formula & symmetry & system & theory & remark & result & measured \\
\hline
MgRh2AgB & P4/mmm & - & DFT-PBEsol & - & lowest Γ-point phonon frequency excluding acoustic modes (imaginary reported as negative) 78.15 cm-1 & - \\
w-BN & P6_3mc & +1.5% shear strain between [11-20] and [1-100] & DFT-r2SCAN & - & lowest Γ-point phonon frequency excluding acoustic modes (imaginary reported as negative) 486.5 cm-1 & - \\
Ti2AlB2 & P4/mbm & - & DFT-r2SCAN & - & Re(ε) at 633 nm 7.7; imaginary permittivity ε″ at 633 nm 23 & - \\
RhSn2 & I4/mcm & +1% biaxial strain in the (001) plane & DFT-PBEsol & - & lowest Γ-point phonon frequency excluding acoustic modes (imaginary reported as negative) 81.97 cm-1 & - \\
Ni6Cu5Sb & P2/m & - & DFT-r2SCAN & - & absorption cross section per unit volume of a small sphere in water from 400 to 700 nm 20 μm²/μm³; absorption cross section per unit volume of a small sphere in water from 700 to 1350 nm 4.6 μm²/μm³ & - \\
MnVSe4 & P2/m & - & r²SCAN with spin–orbit coupling & - & spin magnetization 0.39 T & - \\
Hf2ZrNi4Bi4 & I-42m & - & DFT-r2SCAN & - & phonon free energy Fph(50 K) 27 meV atom⁻¹; phonon free energy Fph(100 K) 22 meV atom⁻¹; phonon free energy Fph(200 K) 0.0 meV atom⁻¹; phonon free energy Fph(298 K) -32 meV atom⁻¹; phonon free energy Fph(600 K) -177 meV atom⁻¹; phonon free energy Fph(1000 K) -427 meV atom⁻¹ & - \\
Nb2O5 & P2_12_12_1 & at 300 K & DFT-r2SCAN & - & κL 2.8 W/(m K); isotopically pure lattice thermal conductivity 2.8 W/(m K); lattice contribution to the thermal conductivity with 100 nm grains 2.2 W/(m K); phonon thermal diffusivity Dph 1.3 mm²/s; isochoric volumetric heat capacity 2.10 MJ/(m³ K); Cv-weighted anharmonic phonon linewidth as % of frequency 2.7 & Nb2O5 (amorphous): thermal conductivity 1 W/(m K) (film, 298 K, before heating, picosecond thermoreflectance) \\
Li8NpTe6 & R-3 & - & r²SCAN+rVV10 & - & average Bader volume of Li 4.1 Å^3; average Bader volume of Np 22.0 Å^3; average Bader volume of Te 53.1 Å^3 & - \\
Tl3V5O14 & P31m & - & DFT-r2SCAN & - & average self-force constant of Tl 27 N/m; average self-force constant of V 664 N/m; average self-force constant of O 238 N/m & - \\
Cu3Mn(PO4)4 & Pm & - & r²SCAN+U & - & magnetization 0.15 T; spin polarization ratio at the Fermi level 58 % & - \\
wurtzite ZnTe & P6_3mc & +2% biaxial strain in the (11-20) plane & DFT-r2SCAN & - & computed energy gap 1.54 eV & ZnTe (P63mc): band gap 2.3 eV (nanostructure, micro-photoluminescence of single nanowires at room temperature) \\
(10-12) Ni15BeSi24 surface & P3m1 & no spin & DFT-r2SCAN & - & surface energy σ 1.75 J m-2 & - \\
MgGa2Se2S2 & R-3m & N_S & DFT-HSE06 & further charges may be stable & acceptor level (0/−) above Ev 0.58 eV; acceptor level (0/−) below Ec 1.80 eV & - \\
Hf2NbSe2Te4 & P3m1 & +0.5% uniaxial strain along [11-20] & rVV10 & - & lowest Γ-point phonon frequency excluding acoustic modes (imaginary reported as negative) 18.44 cm-1 & - \\
Cs6K3AlSb4 & P63/mmc & - & r²SCAN+rVV10 & - & constant-volume specific heat (Cv, 298 K) 0.240 J/g·K & - \\